Calculated properties

compound, space group, case, method, remark, result, experiment
AuSbTe, C2/c, at 600 K, r2SCAN+rVV10, -, intragranular κ_lat along the a axis (grain size 100 nm) 1.0 W m⁻¹ K⁻¹; phonon thermal conductivity in the b direction inside one 100 nm grain 0.51 W m⁻¹ K⁻¹; lattice thermal conductivity along the c axis within a single 100 nm grain 1.0 W m⁻¹ K⁻¹, -
FeCo4Ge3, No. 123, -, GGA-PBEsol, -, cell volume per atom 12 Å³ per atom, -
α-quartz SiO2, P3221, As on Si's site next to C on Si's site, HSE, the host may rearrange around As_Si–C_Si(-1); shallow levels aren't counted, minimum stable defect charge q -1 e, -
ScZr2P2, No. 127, -, r²SCAN, -, cell volume per atom 18 Å³ per atom, -
triclinic bismuth tantalate, -, -, r²SCAN, -, root-mean-square displacement of Bi along one axis at 298 K 0.085 angstrom; root-mean-square displacement of Ta along one axis at 298 K 0.063 angstrom; root-mean-square displacement of O along one axis at 298 K 0.091 angstrom, -
K3LuV2O8, P-3m1, -, r²SCAN, -, stiffness coefficient c11 126 GPa; stiffness coefficient c12 33.1 GPa; stiffness coefficient c13 18.7 GPa; stiffness coefficient c33 84.8 GPa; stiffness coefficient c44 16.1 GPa; stiffness coefficient c14 -6.6 GPa, -
ZrPtNi4, No. 216, at 7.5 GPa, HSE, -, cell volume per atom 12 Å³ per atom, -
CrRh2Te4, C2/m, -, r²SCAN, -, r.m.s. amplitude of vibration of tellurium parallel to the a axis at 298 K 0.091 angstrom; root mean square displacement (RMSD) of Te along the crystallographic b axis at 298 K 0.082 angstrom; square root of the c-axis mean-square displacement (MSD) of Te at 298 K 0.081 angstrom, -
BaNiCo3O8, R-3m, "(01-12) surface, ending in 2 O over BaNiCo and, on the other side, ending in 2 O over 2 Co", r²SCAN, -, mean specific surface energy 1.03 J/m²; half the trace of the mean surface stress tensor (tensile positive) 1.3 N/m, -
face-centered cubic gold, -, -0.75% biaxial strain in the (111) plane, HSEsol, -, computed band gap 0.0 eV, "unstrained Au (Fm-3m): band gap 0 eV (a metal, no gap)"
FeRh2Se4, No. 8, -, r²SCAN, -, mean atoms-in-molecules (AIM) basin volume for Fe 11.0 Å³; mean atoms-in-molecules (AIM) basin volume for Rh 15.4 Å³; mean atoms-in-molecules (AIM) basin volume for Se 21.6 Å³, -
Rb4H3Cl, Pm-3m, -, GW (G₀W₀@r2SCAN), -, computed band gap 5.4 eV, -
PbCd2HgSe4, Ama2, -, r²SCAN, -, hole conductivity effective mass (directional harmonic mean) 0.812 m_0; relative energy vs. I-42m ordering 0.461 meV atom⁻¹, -
Ni(ClO3)2, P21, -, r2SCAN+U, -, bulk modulus K 29 GPa, -
LaAu3, No. 194, (11-20) slab, r²SCAN, -, surface formation energy 0.8 J/m², -
MgHfRhGa, F-43m, -, r²SCAN, -, bulk modulus K 130 GPa, -